DFT results

N1 Rh1 Sr2 Zn1 (No. 123) was studied in WC, where its volume equals 21.0 Å³/atom.

Within r2SCAN+rVV10, Ba1 Cl8 Fr6 (No. 225) is found to have a volume of 46.6 Å³/atom.

Al4 Li5 N20 P4 Si2 Y5 (No. 82) was studied in r²SCAN, where its volume equals 10.8 Å³/atom.

Cu1 Sc1 Sr1 Te3 (No. 63) was studied in HSE06, where its volume equals 27.9 Å³/atom.

TaMo4Si3 (I4/mcm) was studied in r²SCAN, where its volume equals 14.6 Å³/atom.

ordered LiMg0.5Zn0.5N (No. 160) was studied in r²SCAN, where its volume equals 9.9 Å³/atom.

Within r²SCAN, FeCoRh4Ga2 (P4/mmm) is found to have a volume of 13.2 Å³/atom.

Within GGA-PBEsol, C6 Cr1 Si4 Zr1 (No. 25) is found to have a volume of 11.2 Å³/atom.

Within GGA-PBEsol, Cu1 In2 Pd5 Sb1 Sn1 (No. 6) is found to have a volume of 18.2 Å³/atom.

NaAgCu2O4 (P-1) was studied in r2SCAN+U, where its volume equals 11.5 Å³/atom.

Within rVV10, B4 C1 Cl6 O1 (No. 160) is found to have a volume of 20.8 Å³/atom. Measurements on it find a volume of 22.69 Å³/atom (292 K, diffraction).

Within LDA, Mn4GaC2As (P-6m2) is found to have a volume of 10.4 Å³/atom.